Computed values

HSE06 with spin–orbit coupling predicts that SnIn₂CdAs₄ (space group I4̄2m) has an intrinsic σ/τ along the a axis at room temperature of 0.0025 ×10¹⁸ per Ω m s, an intrinsic σ/τ along the a axis at 600 K of 0.13 ×10¹⁸ per Ω m s, an intrinsic σ/τ along the a axis at 900 K of 0.56 ×10¹⁸ per Ω m s, an intrinsic electrical conductivity in the c direction divided by the relaxation time at room temperature of 0.0028 ×10¹⁸ per Ω m s, an intrinsic electrical conductivity in the c direction divided by the relaxation time at 600 K of 0.14 ×10¹⁸ per Ω m s and an intrinsic electrical conductivity in the c direction divided by the relaxation time at 900 K of 0.60 ×10¹⁸ per Ω m s.

r2SCAN with HSE06 band edges predicts that a sulfur atom occupying a nitrogen lattice site in Ba₃P₆O₆N₈ (space group P3̄) (Wyckoff position 6g (0.02, 0.33, 0.4)) has a zero-phonon line (ZPL) for hole capture at q = -1 of 3.51 eV, a structural relaxation energy after a defect of charge -1 captures a hole of 1.46 eV, an average phonon energy ⟨ħω⟩ for hole trapping at a defect of charge -1 of 62 meV, a lower bound on the HR factor for hole capture at charge -1 of 23.5, a classical barrier for nonradiative hole capture in charge state -1 of 0.71 eV and an emission peak energy for radiative hole capture in charge state -1 of 2.04 eV.

DFT (r2SCAN) predicts that YbSc₃B₄O₁₂ (space group P1̄) has an opposite-spin valence band edge below the VBM of 0.30 eV and an energy of the other spin channel's band edge above the conduction band minimum of 3.52 eV.

DFT (r2SCAN) predicts that PdK₂CsF₅ (space group P4/mbm) (remark: without LO-TO splitting) has a highest optical phonon frequency at Γ of 541 1/cm.

r2SCAN+rVV10 predicts that SnY₄Te₂Se (space group P2/m) has an imaginary dielectric function ε_2 (interband only) at 3 eV of 6.5 and an imaginary dielectric function ε_2 (interband only) at 5 eV of 8.4.

BEEF-vdW predicts that GaBr₃ (space group P2₁/c) has a cell volume per atom of 38.7 Å³/atom. Experiment gives GaBr3 (P21/c) a volume of 32.76 Å³/atom (diffraction).

DFT (r2SCAN) predicts that Rh₄Pd₃SrO₁₂ (space group Im3̄) has a real relative permittivity (n² − k²) at 633 nm of 8.4 and an imaginary part of the dielectric function at 633 nm of 7.1.

DFT (r2SCAN) predicts that CuBa₂F₆ (space group Cmce) has an rms displacement u_rms of Ba along [100] at T = 298 K of 0.100 Å, an RMS atomic displacement (Ba, b axis, 298 K) of 0.097 Å, a square root of the c-axis mean-square displacement (MSD) of Ba at 298 K of 0.104 Å, an rms displacement u_rms of Cu along [100] at T = 298 K of 0.091 Å, an RMS atomic displacement (Cu, b axis, 298 K) of 0.093 Å and a square root of the c-axis mean-square displacement (MSD) of Cu at 298 K of 0.099 Å.

r2SCAN's bands fitted to HSE06's (with spin-orbit coupling) gives Sb₂TeSe₂ (space group R3̄m) a bandgap of the input band structure (HSE06 with SOC) of 0.19 eV.

r2SCAN+rVV10 shifted to the HSE06 gap predicts that C5H3N3O2 (space group P21/c) has a long-wavelength refractive index of 1.81, an electronic contribution to the dielectric constant of 3.27, a n at 589 nm of 1.86, a long-wavelength Δn of 0.544, a birefringence at 589 nm of 0.602 and a reciprocal dispersive power of 20.

DFT (r2SCAN) predicts that Ag₄Y₃Si₄ (space group Immm) has a shear modulus G of 63.4 GPa, a Young's modulus E of 157 GPa, a Poisson's ratio ν of 0.24, a mass per unit volume of 6.36 g/cm^3, a B of 102 GPa and an A^U of 0.11.

DFT (r2SCAN) predicts that Fe₆CaAs₄ (space group P6̄m2) has a heat of formation of -0.21 eV/atom.

rSCAN gives Hf₄C₃S (space group Cmmm) (remark: doubtful: it includes the strain energy of another functional's geometry) a heat of formation of -1.25 eV/atom.

DFT (r2SCAN) gives MgCN2 (space group P63/mmc) a cell volume per atom of 10.9 Å³/atom.

DFT (PBEsol) gives V₂Nb₂CN₃ (space group P2/m) (remark: without LO-TO splitting) a highest optical phonon frequency at Γ of 772 1/cm.

DFT (r2SCAN) predicts that TiHf₃N₄ (space group R3̄m) has a relative width of the superconducting gap distribution on the Fermi surface (r2SCAN functional) of 40 %, a coherence length ξ of the defect-free superconductor calculated with the r2SCAN functional of 49 nm, a London magnetic penetration depth of the defect-free crystal from r2SCAN of 38 nm, an electron–phonon coupling constant times mean square phonon energy in r2SCAN of 1106 meV² and a r2SCAN logarithmically averaged phonon energy ħω_log of 24.9 meV.

r2SCAN+rVV10 shifted to the HSE06 gap predicts that HgLiCsSe₂ (space group I4̄m2) has a calculated E_onset − E_g of 0.07 eV, a direct absorption edge (α = 10 μm⁻¹) of 2.78 eV, a direct absorption coefficient at 589 nm of 4.3 per μm and a photovoltaic efficiency limit of a 0.5 μm film from direct optical transitions of 25.4 %.

HSEsol+SOC predicts that the (010) surface of LiLa2SbO6 (space group P21/c) (11.5 Å film) has a surface electron affinity χ of 2.69 eV.

HSE06 with spin–orbit coupling gives electrons in Be₂GeSiAs₄ (space group I4̄) a Seebeck coefficient at 600 K and a carrier concentration of 1e+18 cm⁻³ of -446 μV K⁻¹, a Seebeck coefficient at 600 K and a carrier concentration of 1e+19 cm⁻³ of -255 μV K⁻¹ and a Seebeck coefficient at 600 K and a carrier concentration of 1e+20 cm⁻³ of -109 μV K⁻¹.

r2SCAN+U predicts that CuSeO4 (space group C2/c) has a hull distance of 13 meV per atom and a mass per unit volume of 4.02 g/cm^3.

DFT (r2SCAN) gives NbCr₂Ba₄S₉ (space group P321) an effective hole mass parallel to the ab plane of 15 mₑ and an effective hole mass along the crystallographic c axis of 0.54 mₑ.

r2SCAN shifted to the HSE06 gap predicts that Al₂Ge₂O₇ (space group P2₁/c) has a long-wavelength refractive index of 1.69, an electronic contribution to the dielectric constant of 2.86, a n at 589 nm of 1.71, a long-wavelength Δn of 0.030, a birefringence at 589 nm of 0.031 and a reciprocal dispersive power of 61.

DFT (r2SCAN) gives Pd₄Hf₃Ge₂Si₂ (space group Immm) an absorption cross section per unit volume of a small sphere in water from 400 to 700 nm of 12 μm²/μm³ and an absorption cross section per unit volume of a small sphere in water from 700 to 1350 nm of 4.5 μm²/μm³.

r2SCAN+rVV10 predicts that CrAuSrTe₃ (space group P2₁/m) has a DOS(E_F) of 0.051 per eV per atom.

r2SCAN+rVV10 gives Hf₃YS₆ (space group C2/m) a shear modulus G of 49 GPa and a Young's modulus E of 120 GPa.

r2SCAN with spin–orbit coupling predicts that Ag₅CaSbO₆ (space group P3̄1c) has a VB spin splitting of 0.00 meV, a spin-splitting coefficient α_VB of 0.00 eV Å, a spin splitting of the conduction band of 0.00 meV and a coefficient α of the linear-in-k spin splitting in the conduction band of 0.00 eV Å.

r2SCAN with spin–orbit coupling gives electrons in PtSe₄ (space group P2₁/c) (remark: The undoped crystal's own electrons and holes change the coefficient by 10 μV/K or more up to 10²¹ per cm³ at 300 K, up to 10²¹ at 600 K and up to 10²¹ at 900 K, and the second set's often at heavier doping and lower temperature too. Those values hang on the overlap, and on giving electrons and holes the same relaxation time. r2SCAN can close a real gap. HSE06 gives these bands no gap) a Seebeck coefficient at room temperature and a carrier concentration of 1e+18 cm⁻³ of -11 μV K⁻¹, a Seebeck coefficient at room temperature and a carrier concentration of 1e+19 cm⁻³ of -11 μV K⁻¹, a Seebeck coefficient at room temperature and a carrier concentration of 1e+20 cm⁻³ of -13 μV K⁻¹ and a Seebeck coefficient at room temperature and a carrier concentration of 1e+21 cm⁻³ of -22 μV K⁻¹.

DFT (r2SCAN) predicts that LaCuAu4In2 (space group R-3m) has a calculated band gap in the presence of spin-orbit coupling of 0.00 eV.

DFT (r2SCAN) gives Pd₂AgS₃ (space group P3̄m1) a cell volume per atom of 18.4 Å³/atom.

DFT (r2SCAN) gives olivine ZnTm₂S₄ an electron DOS mass m_de of 1.2 mₑ, a CB effective density of states at room temperature of 3.2e+19 cm⁻³, a gap to the next-higher conduction band of 0.00 eV, a m_h* of 0.80 mₑ, a m*_DOS,h of 0.87 mₑ and an effective valence band density of states (300 K) of 2e+19 cm⁻³.

hybrid DFT (HSE06) gives Ti₄GeN₂S (space group P6̄m2) a calculated band gap E_g of 0.00 eV.

r2SCAN+rVV10 predicts that C₆H₃ClN₂O₄ (space group P2₁/c) has a hull distance of 640 meV per atom, a cohesive energy (E_coh) of 4.81 eV/atom and a mass per unit volume of 1.78 g/cm^3.